DFT results

r²SCAN run on I1 S1 Sb1 (Pnma) finished: volume = 32 Å³/atom [experiment: volume 29.49 Å³/atom (diffraction)]
rVV10 run on Mo2 S8 Zr1 (P-3m1) finished: volume = 26 Å³/atom
r²SCAN+U run on Ba4 Mn1 O8 Ru1 (Cmmm) finished: volume = 15 Å³/atom
r²SCAN run on alpha-Cu(IO3)2 finished: volume = 15 Å³/atom
r²SCAN run on MgZn2Te3 (Imm2) finished: volume = 30 Å³/atom
r²SCAN run on Cu1 Mg6 Rh2 (P-3m1) finished: volume = 17 Å³/atom
r²SCAN run on B1 Ca1 O4 Y1 (Pnma) finished: volume = 13 Å³/atom
r²SCAN run on Ba3ZnB5O10(PO4) (Pmn21) finished: volume = 13 Å³/atom
r²SCAN run on Hf3 N4 Sc1 (Cmmm) finished: volume = 12 Å³/atom
r²SCAN run on Cr8 Mn3 Ni1 S16 (R3m) finished: volume = 18 Å³/atom
PET-OMat-S (machine-learned potential) run on chalcopyrite CdGeP2 (I-42d), -1% uniaxial strain along [001] finished: volume = 23 Å³/atom [experiment: unstrained CdGeP2 (I-42d): volume 22.15 Å³/atom (diffraction)]
r²SCAN run on Se1 Sn1 Y2 (R-3m) finished: volume = 27 Å³/atom